Computed values

formula, symmetry, system, theory, remark, result, experiment
Sc5Ni2Ge, I4/mcm, -, r2SCAN meta-GGA, -, heat of formation -0.52 eV atom⁻¹, -
KLiBaMgP2, Pmma, -, r2SCAN meta-GGA, -, mass density 2.87 g cm⁻³; energy of cohesion 3.01 eV atom⁻¹, -
ordered CaAs0.5P0.5, P3m1, -, r²SCAN+SOC, -, spin-orbit-induced spin splitting in the valence band 0.00 meV; conduction-band spin splitting 0.00 meV; SOC-induced spin-splitting parameter α (conduction band) 0.06 eV Å, -
bixbyite diindium trioxide, -, -, rev-vdW-DF2, -, heat of formation -1.71 eV atom⁻¹, "formation enthalpy = -925.8 kJ/mol, or -1.919 eV/atom (298 K, Kubaschewski thermochemical tables)"
In3NiCa3Ge2, P-62m, -, DFT (PBEsol), -, bulk modulus B 61 GPa, -
In2HfSc, P4/mmm, -, r2SCAN meta-GGA, -, bulk modulus B 88 GPa, -
GaFeNb, Imma, -, r2SCAN meta-GGA, -, spectral reflectance R(λ) at 450 nm 52 %; spectral reflectance R(λ) at 550 nm 53 %; spectral reflectance R(λ) at 633 nm 55 %; spectral reflectance R(λ) at 650 nm 56 %, -
ScCuGeTe3, Cmcm, -, HSE06 hybrid DFT, -, calculated band-gap energy (incl. SOC) 0.00 eV, -
InRhCa, Pnma, "neutral vacant rhodium site, Rh-rich regime", r2SCAN meta-GGA, -, formation energy without structural relaxation 1.03 eV; ΔM_tot 0.0 μB, -
FeZnP2O7, P-1, -, r²SCAN+U, -, calculated bandgap 3.25 eV, -
Ga9ZnY2, P4/mmm, -, r2SCAN meta-GGA, -, minimum Ga–Ga interatomic distance 2.77 Å; nearest-neighbour Zn–Ga distance 2.77 Å; nearest-neighbour Y–Ga distance 3.02 Å, -
TiCaN2, P4/nmm, -, r²SCAN shifted to the HSE06 gap, -, long-wavelength refractive index 2.60; high-frequency dielectric constant 6.78; index of refraction at 589 nm 2.98; optical anisotropy Δn in the long-wavelength limit 0.073; birefringence at a wavelength of 589 nm 0.242; direct absorption onset at α = 1 μm⁻¹ 1.94 eV, -
SrBaCs2Br6, P21/c, -, "PBEsol, at the ground state's structure", -, estimated energy separation from the Ce³⁺ 5d state to the conduction band minimum 1.49 eV, -
SnPr3, Pm-3m, 119Sn Mössbauer spectrum, r2SCAN meta-GGA, -, tin isomer shift referenced to SnO2 or CaSnO3 1.74 mm/s; tin quadrupole splitting Δ 0.00 mm/s, -
Ba2InGa2Sb4, C2/m, -, r²SCAN+rVV10, "metallic, and in good metals electrons carry most of the heat", B/G ratio 1.76; compressional wave velocity 3.29 km/s; transverse wave speed cT 1.87 km/s; average sound speed v_avg 2.08 km/s; Debye characteristic temperature 197 K; lower limit of lattice thermal conductivity 0.40 W m⁻¹ K⁻¹, -
Mg2CdZnO4, P4mm, -3% biaxial strain in the (001) plane, DFT (PBEsol), -, cell volume per atom 10.6 A^3/atom, -
MoW2Se6, P-6m2, vacant molybdenum site, HSE06 hybrid DFT, -, charge-state transition level (+/0) referenced to the VBM 0.13 eV; donor ionization energy (+/0) 1.40 eV; acceptor ionization energy (0/-) 0.45 eV; charge-state transition level (0/-) under the CBM 1.08 eV; charge-state transition level (-/2-) referenced to the VBM 1.00 eV; charge-state transition level (-/2-) under the CBM 0.53 eV, -
CrAg2SrF8, P2/m, -, r²SCAN+U, -, chromium electric field gradient (Vzz) 1.39 ×10²¹ V/m²; (Vxx − Vyy)/Vzz at the Cr site 0.17; abs(CQ) for Cr 5.03 MHz; highest-frequency Cr NQR line 2.53 MHz, -
TaMoO4, I41md, -, r²SCAN+U, -, frequency of the highest phonon mode 836 cm-1; first moment of the normalized phonon density of states 357 cm-1; Debye temperature from the mean lattice vibrational frequency 684 K; largest phonon band gap 23 cm-1; phonon zero-point energy EZP 66.3 meV/atom; specific heat capacity at constant volume cV (T = 298 K) 0.336 kJ/(kg K), -
TiPrGe, P4/nmm, -, r2SCAN meta-GGA, -, total mag. moment w/o 4f contribution 0.00 μB per formula unit, -
Tl4TmY3S8, R-3m, -, r²SCAN+rVV10, -, heat of formation -1.74 eV atom⁻¹, -
RhNbBaO6(11-20) slab, P312, t_film = 10.5 Å, r2SCAN meta-GGA, -, surface electron affinity (EA) 5.57 eV, -
C3A (Ca3Al2O6), I4/mmm, "oxygen-site chlorine, crystallographic site 4e, x/a = 0, y/b = 0, z/c = 0.3", r²SCAN with HSE06 band edges, -, number of unpaired electrons (q = +1) 0.00; number of unpaired electrons (q = 0) 1; number of unpaired electrons (q = -1) 0.00, -
Sn2Pt7MgP2, I4/mmm, -, HSE06 hybrid DFT, -, calculated bandgap 0.00 eV, -